BaSnN2 (R-3m); r2SCAN meta-GGA; cell volume per atom 16 Å³ per atom
ZrCl3 (P63/mcm); optB86b-vdW; cell volume per atom 26 Å³ per atom; vs measured: ZrCl3 (C2/m): volume = 40.84 Å³/atom (diffraction)
CrNbCl6 (C2/m); r2SCAN+U+rVV10; cell volume per atom 25 Å³ per atom
LaBiMn2O6 (Pmn21); DFT (PBE); cell volume per atom 12 Å³ per atom
NaSbIF3 (P-1); r2SCAN meta-GGA; cell volume per atom 21 Å³ per atom
NaCl-type SnS; rSCAN; cell volume per atom 24 Å³ per atom; vs measured: volume = 24.39 Å³/atom (diffraction)
zincblende ZnS, +2% biaxial strain in the (001) plane; DFT (PBEsol); cell volume per atom 20 Å³ per atom; vs measured: unstrained ZnS (F-43m): volume = 19.84 Å³/atom (diffraction)
antifluorite K2Se (Fm-3m), at 1 GPa; DFT (PBE); cell volume per atom 37 Å³ per atom; vs measured: K2Se (Fm-3m) at ambient pressure: volume = 37.69 Å³/atom (diffraction)
BiPdTe (P-3m1); r2SCAN+rVV10; cell volume per atom 26 Å³ per atom
TiSnS3 (P21/m); r2SCAN+rVV10; cell volume per atom 24 Å³ per atom
rock-salt ZrN (Fm-3m), +1.2% biaxial strain in the (001) plane; DFT (PBEsol); cell volume per atom 12 Å³ per atom; vs measured: unstrained ZrN (Fm-3m): volume = 11.99 Å³/atom (diffraction)
Sr2IrH5 (I4mm); r2SCAN meta-GGA; cell volume per atom 14 Å³ per atom